Computed values

compound	symmetry	case	functional	remark	result	experiment
tetragonal Ti5CoZn4 intermetallic	#123	-	r2SCAN	-	mean Bader charge (Ti) 1.12 e; mean Bader charge (Co) -1.34 e; mean Bader charge (Zn) -1.07 e	-
monoclinic CmV(PO4)2	#5	-	HSE06	-	calculated band gap 3.5 eV	-
monoclinic platinum niobium telluride (PtNb2Te6)	#12	-	r2SCAN+D3(BJ)	-	lattice constant a 14.30 Å; lattice constant b 3.713 Å; lattice constant c 9.225 Å; density 8.023 g/cm³; mean distance to the nearest neighbour 2.722 Å; β of the conventional cell 104.3 °	-
tetragonal V8Pd intermetallic	#139	at 4.5 GPa	LDA	-	density of states within about 0.2 eV of the Fermi level 0.965 states/eV per atom	-
tetragonal BaPdAuGa2 intermetallic	#129	-	r2SCAN	-	reflectance (450 nm) 55 %; reflectance (550 nm) 69 %; reflectance (633 nm) 70 %; reflectance (650 nm) 70 %	-
pyrite-type MnS2	-	-	RPBE	-	spin moment of Mn 4.15 μB	ordered moment = 5 μB (for Mn, 4.2 K)
rhombohedral palladium telluride (Pd2Te3)	#166	-	r2SCAN+rVV10	-	electrons per atom (filled shells, Pd 4d) 9.2; band centre from the Fermi level (filled shells, Pd 4d) -3.30 eV; electrons per atom (filled shells, Te 5s) 1.9; band centre from the Fermi level (filled shells, Te 5s) -11.60 eV; electrons per atom (filled shells, Te 5p) 4.1; band centre from the Fermi level (filled shells, Te 5p) -3.46 eV	-
trigonal rubidium strontium plutonium bromide (RbSrPuBr6)	#163	-	r2SCAN+rVV10	-	energy of formation -2.1 eV per atom	-
tetragonal HfTiZnAl intermetallic	#99	-	r2SCAN	-	states at Fermi level with spin-orbit coupling 0.58 per eV per atom; cohesive energy with spin-orbit coupling 4.24 eV/atom	-
film of NaMgAs(001) on rhombohedral GeTe(11-20)	-	-	r2SCAN+rVV10	-	work of separation 0.435 J/m²; shortest distance across 2.63 Å; interface dipole -1.76 eV	-
monoclinic AsAuSe	#14	-	r2SCAN+rVV10	-	electrons per atom (filled shells, Se 4p) 4.4; band centre from the valence band top (filled shells, Se 4p) -3.31 eV	-
monoclinic AsSbSnZn	#9	-	HSE06 with spin–orbit coupling	-	undoped Seebeck coefficient (300 K) -456 μV/K; undoped Seebeck coefficient (600 K) -261 μV/K; undoped Seebeck coefficient (900 K) -194 μV/K	-
rutile GeO2	#136	N_O center	PBE0	-	transition level above valence band (0/-1) 2.63 eV	-
MgNi2Si2	I4/mmm	-	r2SCAN	-	bulk modulus 132 GPa	-
orthorhombic zinc gallium oxide (ZnGa2O4)	#74	Al_Zn center	HSE06	-	transition level above valence band (+1/0) 3.34 eV; transition level below conduction band (+1/0) 0.03 eV	-
film of SrTl(110) on BeTe(110)	-	-	r2SCAN+rVV10	this method failed a lab check: work of separation	work of separation 0.78 J/m²	-
tetragonal HK2RbTe	#123	-	PET-OMat-S (machine-learned potential)	-	shear modulus (Hill average) 7.90 GPa; Young's modulus (Hill average) 19.84 GPa; elastic constant C11 27.91 GPa; elastic constant C12 10.91 GPa; elastic constant C13 5.61 GPa; elastic constant C33 23.12 GPa	-
triclinic Cd2S2SeZn	#1	-	Stillinger-Weber (force field)	without LO-TO splitting	top optical phonon 434 cm⁻¹	-
half-Heusler AsIrTi	-	-	LDA	-	lowest optical phonon at the zone centre (negative if imaginary) 209.1 cm⁻¹	-
Ta2Mo2S7Se	P3m1	-	r2SCAN+D3(BJ)	-	lattice constant a 3.263 Å; lattice constant c 24.75 Å; density 6.237 g/cm³; mean distance to the nearest neighbour 2.444 Å	-
FeSO3	R-3	-	r2SCAN+U	One compound that might be among its lowest competing phases, Fe7S8 (from the Materials Project, space group P3_121, with 45 atoms in its primitive cell), went uncalculated, so the energy above the hull may be too low	energy above hull 83 meV/atom	-
CoxRh1−xGa (x = 0.733)	#221	substitutionally disordered alloy	r2SCAN	-	mean sizes of spin moments in atomic spheres (Co) 0.87 μB; mean sizes of spin moments in atomic spheres (Rh) 0.07 μB	-
monoclinic sodium lithium thorium sulfide (Na3LiTh2S6)	#12	-	HSE06	-	calculated band gap 3.7 eV	-
rhombohedral gallium zirconium iodide (Ga2ZrI6)	#148	-	r2SCAN+rVV10	-	mean Bader basin volume (Ga) 22.7 Å³; mean Bader basin volume (Zr) 14.6 Å³; mean Bader basin volume (I) 46.2 Å³	-
monoclinic Mg2CoZn2Cd intermetallic	#12	-	HSE06	doubtful: the run may have ended in a false, metastable or unconverged electronic or spin state	lowest optical phonon at the zone centre (negative if imaginary) -258.1 cm⁻¹	-
monoclinic bismuth iron oxide (BiFeO3)	#15	at 300 K	r2SCAN+U	-	lattice thermal conductivity (a) 2.0 W/(m K); lattice thermal conductivity (b) 1.7 W/(m K); lattice thermal conductivity (c) 1.9 W/(m K)	BiFeO3 (R3c): thermal conductivity = 2.17 W/(m K) (295 K, optothermal Raman thermometry)
cubic FNSr2	#227	-	r2SCAN with spin–orbit coupling	-	valence spin splitting 0.00 meV; valence spin splitting coefficient α 0.00 eV Å; conduction spin splitting 0.00 meV; conduction spin splitting coefficient α 0.00 eV Å	-
monoclinic Br5FK6	#12	-	r2SCAN+rVV10 shifted to the HSE06 gap	-	refractive index at long wavelengths 1.60; electronic permittivity 2.55; refractive index at 589 nm 1.62; birefringence at long wavelengths 0.001; birefringence at 589 nm 0.001; Abbe number 40	-
WMo3Te2Se6	P-6m2	-	r2SCAN shifted to the HSE06 gap with spin–orbit coupling	-	calculated onset above band gap 0.56 eV; onset of direct absorption at 10 per μm 1.78 eV; direct absorption at 589 nm 17 per μm; efficiency of an ideal solar cell 0.5 μm thick by direct absorption 14.3 %	-
a-GeTeSe (atomic ratio Ge:Te:Se = 24:21:55)	-	-	r2SCAN+rVV10	a learned potential made the glass	density 4.54 g/cm³	-
triclinic terbium iridium iodide (Tb6IrI10)	#2	-	r2SCAN+rVV10	4f levels left out	energy above hull 0.0 meV/atom; density 6.41 g/cm³; formation energy with spin-orbit coupling -1.478 eV/atom	-
hexagonal Ba3Sr3ZnIn2 intermetallic	#189	-	r2SCAN	-	magnetisation 0.054 T; spin polarisation at Fermi level -55 %	-